Calculated properties

cubic K₂NaYF₆ (Fm-3m), conduction-band electrons; HSE06 + SOC; Seebeck coefficient α for a doping density of 1e+18/cm³ at 600 K -508 uV/K; Seebeck coefficient α for a doping density of 1e+19/cm³ at 600 K -312 uV/K; Seebeck coefficient α for a doping density of 1e+20/cm³ at 600 K -135 uV/K
Sr3AlSb3 (Cmce), Sb on Al's site, in the growth that favours it most; r2SCAN+rVV10 with HSE06 band edges; formation energy with the Fermi level at midgap 1.49 eV
tetragonal Ca₄Pd₃Ag (P4/mmm); r2SCAN; average volume per atom 22 Å^3/atom
tetragonal Cr₂Pd₉Ag (P4/mmm); r2SCAN; modulus of elasticity in shear 53.2 GPa; Young's modulus (Y) 144 GPa; Poisson's coefficient ν 0.35; ρ_calc 10.8 g/cc; bulk modulus under hydrostatic loading 165 GPa; A^U 1.3
orthorhombic Ni₉Be₂Ge₂As₂ (Fmm2); r2SCAN; ΔEf -0.3 eV per atom
monoclinic InPSe₂S₂ (C2); r2SCAN and r2SCAN+rVV10; max. EO coefficient rij 8.55 pm/V; maximum electro-optic figure of merit n³r 125 pm/V; maximum electro-optic figure of merit n³r/ε (ε along the field) 13.7 pm/V
triclinic Bi₂₅GaO₃₉ (P1), native O interstitial (Oᵢ), Δμ at the growth limit of lowest defect ΔHf; r2SCAN with HSE06 band edges; defect formation energy of the -2 charge state for EF at the valence band edge 3.98 eV
InₓGa₁₋ₓP (x = 0.5)/In₀.₃₁₂₅Al₀.₅₆₂₅Ga₀.₁₂₅As₀.₃₁₂₅P₀.₆₈₇₅ heterojunction, coherently strained to (001)-oriented GaAs; HSE06 + SOC; valence band offset of In₀.₅Ga₀.₅P with respect to In₀.₃₁₂₅Al₀.₅₆₂₅Ga₀.₁₂₅As₀.₃₁₂₅P₀.₆₈₇₅ 0.138 eV; calculated band gap Eg of In₀.₅Ga₀.₅P 1.94 eV
orthorhombic RhZn₃ (Pmmn); r2SCAN; nearest-neighbour Zn–Zn distance 2.59 Å; nearest-neighbour Rh–Zn distance 2.60 Å
orthorhombic Mg₁₄ZnCrO₁₆ (Pmmm); r2SCAN+U shifted to the HSE06 gap; calculated absorption onset relative to the band gap 0.88 eV; threshold energy for direct absorption of 10 per micrometer 2.93 eV; linear absorption coefficient (direct transitions, 589 nm) 0.00 per μm; ideal solar cell efficiency for a 0.5 μm thick absorber with direct absorption only 2.6 %
Ca4P2O (I4/mmm), holes; HSE06 + SOC; Seebeck coefficient α for a doping density of 1e+18/cm³ at 900 K 708 uV/K; Seebeck coefficient α for a doping density of 1e+19/cm³ at 900 K 510 uV/K; Seebeck coefficient α for a doping density of 1e+20/cm³ at 900 K 315 uV/K; Seebeck coefficient α for a doping density of 1e+21/cm³ at 900 K 142 uV/K
Ru7B3 (P63mc); r2SCAN; Ru-4d N(EF) per eV per Ru atom 1.09; B-2p N(EF) per eV per B atom 0.096
TaNiSi (P21/m); r2SCAN; D(EF) 0.56 per eV per atom
Ca4TiN4 (P-1), Ca on Ti's site, in the growth that favours it most; r2SCAN with HSE06 band edges (remark: further charges may be stable); formation energy with the Fermi level at midgap 2.46 eV
monoclinic PtV₂S₆ (C2/m), uniaxial strain ε = +1% along [010]; PBEsol+DMFT; largest paramagnetic-state d-shell local moment at long times 0.088 Bohr magnetons; largest instantaneous d-shell moment m_inst 1.750 Bohr magnetons; mass enhancement m*/m 1.070
monoclinic Sr₃TiV₂O₉ (C2); r2SCAN+U; mh* (⊥ ab plane) 2.5 m_e; hole effective mass along b 2.7 m_e; a-axis hole mass mh,a 3.5 m_e
a-Ge–Te–Se (22 at.% Ge, 46 at.% Te and 32 at.% Se); r2SCAN+rVV10 (remark: a learned potential made the glass; this method failed its lab check; its conductivities tend to be low); harmonic (Allen-Feldman) thermal conductivity at 600 K 0.128 W/(m·K)
tetragonal MnPtHfO₆ (P4₂nm); r2SCAN+U; Pugh ratio (K/G) 2.52; vl 6.39 km s⁻¹; transverse speed of sound 3.26 km s⁻¹; average speed of sound 3.65 km s⁻¹; Debye temperature TD 489 K; minimum lattice thermal conductivity κ_min 1.5 W/(m·K)
CaLaAlSiN4 (Pca21); an estimate of Ce³⁺'s light (PBEsol ΔSCF and a learned potential's force constants, scaled to measurement); est. Ce(III) 5d-to-4f transition energy in emission 1.94 eV
Sr2MnMoO6 (P21/c), (010) surface, ending in O over O; r2SCAN+U; E_surf 1.0 J m-2
monoclinic Cr₃Se₃S (Cm); r2SCAN; mean Cr Bader volume 10.9 Å^3; mean Se Bader volume 26.3 Å^3; mean S Bader volume 24.4 Å^3
monoclinic Sc₅TiB₈O₂ (P2/m); r2SCAN; modulus of elasticity in shear 189 GPa; Young's modulus (Y) 434 GPa
rhombohedral La₄PtAg₂In (R-3m); r2SCAN; La-5d N(EF) per eV per La atom 0.92; La-4f N(EF) per eV per La atom 0.12; Pt-5d N(EF) per eV per Pt atom 0.17; Ag-4d N(EF) per eV per Ag atom 0.058; In-5s N(EF) per eV per In atom 0.034; In-5p N(EF) per eV per In atom 0.36
orthorhombic Ir₃Co (Imm2), uud spin arrangement; HSE06 (remark: doubtful); relative energy vs. the run started with all spins parallel -7.535 meV per Co atom